First-principles data

At the r²SCAN+U level, Ruddlesden–Popper Sr4Cr3O10 shows a bulk over shear modulus of 2.21, a longitudinal sound speed of 6.82 km/s, a transverse sound speed of 3.63 km/s, a mean sound speed of 4.05 km/s, a Debye temperature of 528 K and a minimum lattice thermal conductivity of 1.5 W/(m K).
According to r²SCAN+rVV10, the thallium cerium scandium sulfide Tl3CeSc2S6 in C2/m has a field gradient Vzz (Sc) of 0.38 ×10²¹ V/m², a field gradient's asymmetry (Sc) of 0.59, a quadrupole coupling size (Sc) of 2.05 MHz and a highest NQR line (Sc) of 0.423 MHz.
At the r2SCAN level, Sr3AgIn3 intermetallic in C2/m shows an elastic constant (C11) of 56.4 GPa, an elastic constant (C12) of 24.4 GPa, an elastic constant (C13) of 21.4 GPa, an elastic constant (C22) of 37.4 GPa, an elastic constant (C23) of 25.2 GPa and an elastic constant (C33) of 65.3 GPa.
At the HSE06 level, the arsenic 3d5/2 core state in KAs4O6Br in P6/mmm shows a binding energy from the valence band top of 42.13 eV.
According to r²SCAN+rVV10, Ca2In2Bi3 in C2/m has an electrons per atom (filled shells, In 5s) of 1.3, a band centre from the Fermi level (filled shells, In 5s) of -4.97 eV, an electrons per atom (filled shells, In 5p) of 1.7, an electrons per atom (filled shells, Bi 6s) of 1.8, a band centre from the Fermi level (filled shells, Bi 6s) of -10.71 eV and an electrons per atom (filled shells, Bi 6p) of 4.0.
At the r2SCAN level, Mg5Ni6Al intermetallic in Immm shows an electrons per atom (filled shells, Ni 3d) of 9.1, a band centre from the Fermi level (filled shells, Ni 3d) of -1.89 eV, an electrons per atom (filled shells, Al 3p) of 3.0 and a band centre from the Fermi level (filled shells, Al 3p) of -3.59 eV.
According to HSE06, the (100) face of Ca2AsH in P4/nmm (4.4 Å film) has a surface electron affinity of 1.35 eV.
According to LDA, RhPb intermetallic in P6/mmm has a formation energy of -0.08 eV/atom. As measured, it has a formation enthalpy of -33 kJ/mol (high-temperature direct synthesis calorimetry).